{"compound": "La2Pd2In", "space_group": "P4/mbm, No. 127", "method": "r2SCAN", "states at the Fermi level [per eV per atom]": 0.62}
{"compound": "Sr2PtAu3Ga4", "space_group": "P-4m2, No. 115", "method": "r2SCAN", "width of hyperbolic range [eV]": 0.00, "mean interband ε2 from 800 to 2500 nm": 43}
{"compound": "Pt7InSn2Bi2", "space_group": "I4/mmm, No. 139", "method": "r2SCAN", "volume [Å³ per atom]": 21.2}
{"compound": "Eu4OBr6", "space_group": "P63mc", "observed": "volume 28.51 Å³/atom (diffraction)", "method": "r2SCAN+rVV10", "volume [Å³ per atom]": 27.7}
{"compound": "FeTe6O13", "space_group": "P-1", "method": "r2SCAN+U", "largest spin moment within a sphere [μB]": 3.48}
{"compound": "CoNi2Sn4 (0 0 1)", "space_group": "C2/m, No. 12", "system": "10.0 Å film", "method": "HSE06", "remark": "doubtful: it includes the strain energy of another functional's geometry", "surface energy [J/m²]": 0.89}
{"compound": "Cs3Ga2Mo3Te7", "space_group": "C2/m, No. 12", "method": "HSE06", "calculated band gap [eV]": 0.00}
{"compound": "BiRhF6", "space_group": "R-3, No. 148", "method": "HSE06", "calculated least direct gap [eV]": 4.09, "calculated band gap with spin-orbit coupling [eV]": 3.42, "calculated least direct gap with spin-orbit coupling [eV]": 3.81}
{"compound": "ordered Ta0.25Nb0.75S2", "space_group": "R-3m, No. 166", "method": "r2SCAN+rVV10", "calculated band gap with spin-orbit coupling [eV]": 0.00}
{"compound": "SrP2O6", "space_group": "P21/c", "system": "electrons", "method": "r2SCAN + spin-orbit coupling", "highest power factor over relaxation time (300 K) [×10¹⁰ W/(m K² s)]": 3.0, "highest power factor over relaxation time (600 K) [×10¹⁰ W/(m K² s)]": 8.6, "highest power factor over relaxation time (900 K) [×10¹⁰ W/(m K² s)]": 16}
{"compound": "YbAm2NbO6", "space_group": "P21/c", "method": "r2SCAN", "electrons per atom (filled shells, Am 5f)": 6.7, "band centre from the valence band top (filled shells, Am 5f) [eV]": -0.31, "electrons per atom (filled shells, Nb 4d)": 2.6, "band centre from the valence band top (filled shells, Nb 4d) [eV]": -6.35, "electrons per atom (filled shells, O 2p)": 4.8, "band centre from the valence band top (filled shells, O 2p) [eV]": -5.10}
{"compound": "Ba3Al2N4", "space_group": "Pnna, No. 52", "system": "at 300 K", "method": "r2SCAN", "frequency below which heat is carried (50%) [cm-1]": 132, "frequency below which heat is carried (90%) [cm-1]": 440}
{"compound": "amorphous Ga12Ge5Se83", "method": "r2SCAN+D3", "remark": "a learned potential made the glass", "formation energy [eV/atom]": -0.137}
{"compound": "Mg3Zr4", "space_group": "P6_3/m, No. 176", "method": "r2SCAN", "absorption of a small sphere in water (400 to 700 nm) [μm²/μm³]": 13, "absorption of a small sphere in water (700 to 1350 nm) [μm²/μm³]": 4.6}
{"compound": "Ce4ThN5H4", "space_group": "I-4, No. 82", "method": "r2SCAN", "electron effective mass [electron masses]": 22.00}
{"compound": "Pt2SnBi", "system": "slab cut parallel to the (001) plane, about 15 Å thick ({10-10} on the underlying hexagonal axes)", "method": "optB88-vdW", "remark": "doubtful", "density of states within about 0.2 eV of the Fermi level [states/eV per atom]": 0.454}
{"compound": "CuInAt4", "space_group": "I-4, No. 82", "method": "r2SCAN+rVV10", "quadrupole coupling size (In) [MHz]": 8.80, "highest NQR line (In) [MHz]": 1.47, "field gradient Vzz (At) [×10²¹ V/m²]": 110, "field gradient's asymmetry (At)": 0.67}
{"compound": "Na14Mg2Te9", "space_group": "P-3", "system": "Te vacancy, site 1a at 0 0 0", "method": "r2SCAN+rVV10 with HSE06 band edges", "remark": "further charges may be stable", "zero phonon line (hole capture at charge +1) [eV]": 1.55, "relaxation energy (hole capture at charge +1) [eV]": 0.69, "mean phonon energy (hole capture at charge +1) [meV]": 16, "lower bound on the Huang Rhys factor (hole capture at charge +1)": 43.2, "classical barrier to nonradiative capture (hole capture at charge +1) [eV]": 0.27, "emission peak if radiative (hole capture at charge +1) [eV]": 0.86}
{"compound": "SrMn(BO3)2", "space_group": "R-3", "system": "at 600 K", "method": "r2SCAN+U", "lattice thermal conductivity within one 100 nm grain (a) [W/(m K)]": 4.4, "lattice thermal conductivity within one 100 nm grain (b) [W/(m K)]": 4.4, "lattice thermal conductivity within one 100 nm grain (c) [W/(m K)]": 2.0}
{"compound": "Ba4SnBi4", "space_group": "P4_2/nmc, No. 137", "system": "119Sn nuclear gamma resonance (NGR) spectrum", "method": "r2SCAN+rVV10", "isomer shift against CaSnO3 or SnO2 (Sn) [mm/s]": 1.98, "quadrupole splitting (Sn) [mm/s]": 0.01, "field gradient Vzz (Sn) [×10²¹ V/m²]": -0.085, "field gradient's asymmetry (Sn)": 0.00}
{"compound": "BiSeO", "space_group": "I4/mmm, No. 139", "system": "+1% uniaxial strain along [001]", "method": "SCAN+rVV10", "volume [Å³ per atom]": 20.5}
{"compound": "ErSeI", "space_group": "Pmmn, No. 59", "method": "HSE06", "electronic permittivity": 4.87, "refractive index": 2.21, "birefringence": 0.229, "reflectance below the gap": 0.142, "electronic polarisability [Å³ per formula unit]": 13.8}
{"compound": "gold(I) iodide", "space_group": "P4_2/ncm, No. 138", "system": "p-type transport", "method": "HSE06 + spin-orbit coupling", "Seebeck coefficient at 300 K (doping 1e+18 per cm³) [μV/K]": 397, "Seebeck coefficient at 300 K (doping 1e+19 per cm³) [μV/K]": 208, "Seebeck coefficient at 300 K (doping 1e+20 per cm³) [μV/K]": 68, "Seebeck coefficient at 300 K (doping 1e+21 per cm³) [μV/K]": 44}
{"compound": "CaS (100)/Gd3BiO3 (100) heterojunction", "method": "r2SCAN+rVV10 with HSE06 band edges", "remark": "4f levels left out", "valence offset (film less substrate) [eV]": -3.25, "conduction offset (film less substrate) [eV]": -0.476}
{"compound": "RbOH·3H2O", "space_group": "P21/c", "method": "r2SCAN+rVV10 shifted to the HSE06 gap", "refractive index at long wavelengths": 1.48, "electronic permittivity": 2.18, "refractive index at 589 nm": 1.49, "birefringence at long wavelengths": 0.015, "birefringence at 589 nm": 0.015, "Abbe number": 76}
{"compound": "LiMg2Ni3", "space_group": "P63/mmc", "method": "r2SCAN", "density [g/cm³]": 4.86, "energy above competing phases [meV/atom]": 45, "cohesive energy [eV/atom]": 3.25, "states at Fermi level [per eV per atom]": 0.67}
{"compound": "Ra2MgCl6", "space_group": "P2_1/c, No. 14", "method": "r2SCAN+rVV10", "remark": "without LO-TO splitting", "highest zone-center phonon [cm⁻¹]": 326}
{"compound": "TiO(SeO4)", "space_group": "Pnma, No. 62", "method": "r2SCAN", "energy above hull [meV/atom]": 38, "cohesive energy [eV/atom]": 4.79, "density [g/cm³]": 3.29}
{"compound": "Heusler Co2FeSn", "method": "r2SCAN", "absorption of a small sphere in water (400 to 700 nm) [μm²/μm³]": 18, "absorption of a small sphere in water (700 to 1350 nm) [μm²/μm³]": 6.5}
{"compound": "HfGeTe", "space_group": "P4/nmm, No. 129", "system": "p-type transport", "method": "r2SCAN + spin-orbit coupling", "remark": "The undoped crystal's own electrons and holes change the coefficient by 10 μV/K or more up to 10²¹ per cm³ at 300 K, up to 10²¹ at 600 K and up to 10²¹ at 900 K, and the second set's often at heavier doping and lower temperature too. Those values, of which some even have their sign reversed, hang on the overlap, and on giving electrons and holes the same relaxation time. r2SCAN can close a real gap. HSE06 gives these bands no gap", "highest power factor over relaxation time (900 K) [×10¹⁰ W/(m K² s)]": 2.5}
{"compound": "Co5AuS8", "space_group": "F-43m, No. 216", "method": "HSE06", "calculated band gap [eV]": 0.00}
{"compound": "NaCN4H3O", "space_group": "Pmma, No. 51", "system": "two-dimensional (2D) nanosheet, 1 layer", "method": "PET-MAD-S 1.6+D3(BJ) (machine-learned potential)", "cleavage energy [J/m²]": 0.88}